TlInBr<sub>4</sub> (P2/c) by r²SCAN+rVV10 -> n(Br 4p) per atom summed over filled states 5.3, centroid of the occupied Br 4p PDOS (E<sub>VBM</sub> = 0) -1.42 eV
Sc<sub>2</sub>RuPt<sub>3</sub>Si<sub>4</sub> (P-4m2) by DFT (r2SCAN) -> G 61.3 GPa, E 165 GPa, Poisson's ratio (μ) 0.35, volumetric mass density 9.19 g/cm³, B 182 GPa, universal elastic anisotropy index 0.21
LaPd<sub>2</sub>Au (P4/mmm) by DFT (r2SCAN) -> electronic density of states at the Fermi level N(E<sub>F</sub>) 0.23 per eV per atom
Sr2CuO2IBr (I4mm) by r²SCAN+rVV10 shifted to the HSE06 gap -> ordinary-ray index of refraction at a wavelength of 589 nm 2.47, n<sub>c</sub>(589 nm) 1.99
LaYNi<sub>2</sub>Ge<sub>4</sub> (Amm2) by DFT (r2SCAN) -> G 51.4 GPa, E 133 GPa, Poisson's ratio (μ) 0.29, volumetric mass density 7.15 g/cm³, B 104 GPa, universal elastic anisotropy index 0.19
ZnSiSb<sub>2</sub> (I-42d), ε<sub>biax</sub> = +1% in the (100) plane by SevenNet-0+D3(BJ) (machine-learned potential) -> strain energy 0.438 meV per atom, average in-plane normal stress (+ tensile, − compressive) 0.267 GPa
rhombohedral dibismuth tritelluride by r²SCAN+rVV10 -> α<sub>V</sub>/3 at 300 K 13.3 ppm/°C, mean coefficient of linear thermal expansion from 300 to 1000 K 13.4 ppm/°C, coefficient of thermal expansion at 300 K in the full quasiharmonic approximation 15.1 ppm/°C, Gruneisen constant at 300 K 0.93, thermal pressure coefficient at 300 K 1.1 MPa/K, ΔV<sub>ZP</sub>/V<sub>static</sub> 0.23 % of volume [measured: linear thermal expansion coefficient 16 10⁻⁶/K (tetradymite, 300 K), Grüneisen parameter 1.6 (average over Brillouin zone)]
HgZn<sub>2</sub>Te<sub>3</sub> (Cc), Al atom occupying a Zn lattice site, position 4a, x/a = 0.0, y/b = 0.42, z/c = 0.0 by r²SCAN+rVV10 with HSE06 band edges -> E(+/0) - E<sub>VBM</sub> 1.43 eV, E<sub>CBM</sub> - E(+/0) 0.01 eV
MgGeAs2 (I-42d), (100) surface by r²SCAN+rVV10 -> surface energy γ 0.90 J/m²
fcc Ir (Fm-3m) by B3LYP -> c<sub>11</sub> 583 GPa, c<sub>12</sub> 220 GPa, c<sub>13</sub> 220 GPa [measured: C11 580 GPa (single crystal, 300 K), C12 242 GPa (single crystal, 300 K)]
Nd<sub>2</sub>GeI<sub>2</sub> (P-3m1) by HSE06+D3 (remark: 4f levels left out) -> calculated smallest direct gap 0.59 eV
Ba<sub>2</sub>Fe<sub>5</sub>Ge<sub>4</sub> (P-1) by DFT (r2SCAN) -> net spin moment 0.00 μB per atom
AgP<sub>15</sub> (P-1), Ge atom occupying a P lattice site by r²SCAN+rVV10, against HSE06's band edges -> acceptor CTL w.r.t. VBM 0.68 eV, deepest defect level measured from the nearest band edge 0.68 eV, defect luminescence band maximum 0.86 eV, classical capture barrier 1.67 eV
CsIrO4 (I41/a) by DFT (r2SCAN) -> electron DOS mass m<sub>de</sub> 16 m_0, effective density of states at the conduction band edge at 300 K 1.6e+21 per cm³, separation between the lowest conduction band and the next one of the same spin 0.00 eV, effective mass of holes 37 m_0, density of states effective mass of holes 18 m_0, valence band effective density of states N<sub>v</sub> at 300 K 1.9e+21 per cm³
BaCuCl<sub>3</sub> (P2<sub>1</sub>/c) by strained cells' stresses (r²SCAN+rVV10) -> input longitudinal modulus for the AMSET calculation 46 GPa
CaMgIn<sub>5</sub> (P4/mmm) by DFT (r2SCAN) -> imaginary dielectric function ε<sub>2</sub> (interband only) at 3 eV 7.6, imaginary dielectric function ε<sub>2</sub> (interband only) at 5 eV 3.3
ZnNbF<sub>6</sub> (P-1) by DFT (r2SCAN) -> valence band effective density of states N<sub>v</sub> at 300 K 7e+20 per cm³
HfTaNi<sub>6</sub> (P-6m2), neutral vacant Ni site (site 1 of 2), vs. pure elements, 24 atoms/cell by DFT (r2SCAN) -> defect formation energy 1.79 eV
K3Ba2AmO6 (C2/m) by DFT (r2SCAN) -> conduction-band effective mass 5.90 m_0
Sr2HoSbO6 (P21/c) by DFT (r2SCAN) -> n(Ho 5d) per atom summed over filled states 1.3, centroid of the occupied Ho 5d PDOS (E<sub>VBM</sub> = 0) -2.19 eV, n(Sb 5s) per atom summed over filled states 0.7, centroid of the occupied Sb 5s PDOS (E<sub>VBM</sub> = 0) -7.04 eV, n(Sb 5p) per atom summed over filled states 1.1, centroid of the occupied Sb 5p PDOS (E<sub>VBM</sub> = 0) -3.85 eV
UMn<sub>5</sub>P<sub>3</sub> (Pnma) by DFT (r2SCAN) -> electronic density of states at the Fermi level N(E<sub>F</sub>) 0.49 per eV per atom
manganese(II) selenite (MnSeO<sub>3</sub>) (Pnma) by r²SCAN+U shifted to the HSE06 gap -> long-wavelength limit of the optical refractive index n<sub>∞</sub> 1.98, optical dielectric constant 3.93, index of refraction n for 589 nm light 2.02, double refraction at long wavelengths 0.142, Δn(589 nm) 0.151, Abbe number 33
Sc2Ir3Si4 (Cmce) by DFT (r2SCAN) -> avg. Bader charge (Sc) 1.60 e, avg. Bader charge (Ir) -1.85 e, avg. Bader charge (Si) 0.58 e
K<sub>2</sub>Tl<sub>4</sub>La<sub>2</sub>SeS<sub>5</sub> (Pm), ISPIN = 1 by r²SCAN+rVV10 -> calculated smallest direct gap 1.88 eV